r2SCAN+rVV10 gives K4Pa3PuTe8 (R-3m) an energy above hull of 5 meV/atom, a cohesive energy of 4.24 eV/atom, a states at Fermi level of 0.50 per eV per atom, an unenhanced Sommerfeld coefficient of 18.9 mJ/(mol K²), a density of 6.13 g/cm³ and a formation energy with spin-orbit coupling of -1.218 eV/atom.
r2SCAN+rVV10 predicts that Li₃CeTh₂Te₆ (C2/m, #12) has an energy above hull of 63 meV/atom, a cohesive energy of 4.41 eV/atom, a states at Fermi level of 0.67 per eV per atom, an unenhanced Sommerfeld coefficient of 19.0 mJ/(mol K²), a density of 6.50 g/cm³ and a formation energy with spin-orbit coupling of -1.337 eV/atom.
r²SCAN predicts that Y5ScSe6 (C2/m) has an energy above hull of 13 meV/atom, a cohesive energy of 5.28 eV/atom, a states at Fermi level of 0.52 per eV per atom, an unenhanced Sommerfeld coefficient of 14.8 mJ/(mol K²) and a density of 5.72 g/cm³.
r²SCAN gives Y₆Si₂TeS₃ (C2/m, #12) an energy above hull of 57 meV/atom, a cohesive energy of 5.48 eV/atom, a states at Fermi level of 0.28 per eV per atom, an unenhanced Sommerfeld coefficient of 7.9 mJ/(mol K²), a density of 4.69 g/cm³ and a formation energy with spin-orbit coupling of -1.714 eV/atom.
Measurements on PbTiO3 (P4mm) find a standard entropy of 112 J/(mol K) (298 K). r²SCAN predicts that PbTiO3 (P21/m) has a vibrational entropy (50 K) of 16.5 J/(mol K), a vibrational entropy (100 K) of 42.5 J/(mol K), a vibrational entropy (200 K) of 88.0 J/(mol K), a vibrational entropy (298 K) of 124.0 J/(mol K), a vibrational entropy (600 K) of 200.5 J/(mol K) and a vibrational entropy (1000 K) of 261.5 J/(mol K).
PBEsol+DMFT gives V₄Cr₅ (I4/mmm, #139) an electronic heat capacity coefficient γ of 18.801 mJ/(mol K²).
r²SCAN predicts that Ti₂NbTe (P4/mmm, #123) has an energy above hull of 65 meV/atom, a cohesive energy of 4.90 eV/atom, a states at Fermi level of 0.67 per eV per atom, an unenhanced Sommerfeld coefficient of 6.32 mJ/(mol K²), a density of 7.19 g/cm³ and a formation energy with spin-orbit coupling of -0.372 eV/atom.
PBEsol+DMFT gives SrPd₂SnP (I4mm, #107) an electronic heat capacity coefficient γ of 4.005 mJ/(mol K²).
Measurements on Be2SiO4 (R-3) find a standard entropy of 63.4 J/(mol K) (298.15 K, evaluated table of thermochemical data). r²SCAN gives phenacite (beryllium silicate) (Be2SiO4) a vibrational entropy (50 K) of 0.7 J/(mol K), a vibrational entropy (100 K) of 7.0 J/(mol K), a vibrational entropy (200 K) of 32.2 J/(mol K), a vibrational entropy (298 K) of 63.0 J/(mol K), a vibrational entropy (600 K) of 148.4 J/(mol K) and a vibrational entropy (1000 K) of 227.5 J/(mol K).
Experiment gives V0.5Ti0.5 (alloy, bcc, Im-3m) a Sommerfeld coefficient of 10.8 mJ/(mol K²) (normal state). PBEsol+DMFT at 600 K with a fixed double counting, paramagnetic gives TiV (Pm-3m, #221) (double counting: fixed, bands: pbesol, kelvin: 600) a paramagnet's gap by DMFT of 0.0 eV, a mass enhancement by DMFT of 1.61, an electronic heat capacity coefficient γ by DMFT, per formula unit of 18.4 mJ/(mol K²), a paramagnet's largest lasting local moment along one axis by DMFT of 0.96 μB and a largest instantaneous local moment along one axis by DMFT of 2.15 μB.
r²SCAN gives LiAlSi (F-43m, #216) an isochoric heat capacity (50 K) of 4.8 J/(mol K), an isochoric heat capacity (100 K) of 23.1 J/(mol K), an isochoric heat capacity (200 K) of 51.6 J/(mol K), an isochoric heat capacity (298 K) of 62.7 J/(mol K), an isochoric heat capacity (600 K) of 71.4 J/(mol K) and an isochoric heat capacity (1000 K) of 73.5 J/(mol K).
r²SCAN predicts that ScCoRh₂Ga₄ (R-3m, #166) has an energy above hull of 100 meV/atom, a cohesive energy of 4.44 eV/atom, a states at Fermi level of 0.39 per eV per atom, an unenhanced Sommerfeld coefficient of 7.44 mJ/(mol K²) and a density of 8.20 g/cm³.
r²SCAN gives Sc₄GaSbO (Cmcm, #63) an energy above hull of 81 meV/atom, a cohesive energy of 4.93 eV/atom, a states at Fermi level of 0.57 per eV per atom, an unenhanced Sommerfeld coefficient of 9.38 mJ/(mol K²), a density of 4.76 g/cm³ and a formation energy with spin-orbit coupling of -1.451 eV/atom.
r2SCAN, quasi-harmonic to first order, at constant pressure, with the electrons' part, if any predicts that Sc4Se3S (Cmmm) has a heat capacity at constant pressure at 300 K by r2SCAN of 192.0 J/(mol K).
r²SCAN gives RuIrGaSi (F-43m, #216) an energy above hull of 74 meV/atom, a cohesive energy of 5.74 eV/atom, a states at Fermi level of 0.14 per eV per atom, an unenhanced Sommerfeld coefficient of 1.28 mJ/(mol K²), a density of 12.39 g/cm³ and a formation energy with spin-orbit coupling of -0.499 eV/atom.
r²SCAN predicts that Y₇CuS₅ (Cmcm, #63) has an energy above hull of 3 meV/atom, a cohesive energy of 5.45 eV/atom, a states at Fermi level of 0.52 per eV per atom, an unenhanced Sommerfeld coefficient of 15.9 mJ/(mol K²) and a density of 4.81 g/cm³.
Experiment gives Nb0.5Mo0.5 (alloy, bcc, Im-3m) a Sommerfeld coefficient of 2.01 mJ/(mol K²). PBEsol+DMFT predicts that MoNb (Fd-3m, #227) has an electronic heat capacity coefficient γ of 3.064 mJ/(mol K²).
PBEsol+DMFT predicts that Rh₂In₂Sn (P-3m1, #164) (biaxially strained by -3% in the (0001) plane) has an electronic heat capacity coefficient γ of 4.725 mJ/(mol K²).
r2SCAN+rVV10 gives GaSnTe (R-3m, #166) an energy above hull of 78 meV/atom, a cohesive energy of 3.20 eV/atom, a states at Fermi level of 0.05 per eV per atom, an unenhanced Sommerfeld coefficient of 0.36 mJ/(mol K²), a density of 5.44 g/cm³ and a formation energy with spin-orbit coupling of -0.197 eV/atom.
Experimentally, MgCu2 (Fd-3m) has a standard entropy of 97.9 J/(mol K) (cubic, 298 K). r²SCAN predicts that MgCu₂ Laves phase has a vibrational entropy (50 K) of 6.9 J/(mol K), a vibrational entropy (100 K) of 28.5 J/(mol K), a vibrational entropy (200 K) of 67.5 J/(mol K), a vibrational entropy (298 K) of 94.5 J/(mol K), a vibrational entropy (600 K) of 144.9 J/(mol K) and a vibrational entropy (1000 K) of 182.7 J/(mol K).
r²SCAN predicts that Ca₃Rh₈In (R3m, #160) has an energy above hull of 45 meV/atom, a cohesive energy of 4.72 eV/atom, a states at Fermi level of 0.89 per eV per atom, an unenhanced Sommerfeld coefficient of 25.3 mJ/(mol K²) and a density of 8.50 g/cm³.
PBEsol+DMFT gives Ti3S2Se4 (P3m1) an electronic heat capacity coefficient γ of 4.473 mJ/(mol K²).
PBEsol+DMFT predicts that Ti3VCN (Amm2) has an electronic heat capacity coefficient γ of 8.460 mJ/(mol K²).
r²SCAN predicts that LaHfIn₆ (P4/mmm, #123) has an energy above hull of 41 meV/atom, a cohesive energy of 3.46 eV/atom, a states at Fermi level of 0.39 per eV per atom, an unenhanced Sommerfeld coefficient of 7.36 mJ/(mol K²), a density of 8.52 g/cm³ and a formation energy with spin-orbit coupling of -0.373 eV/atom.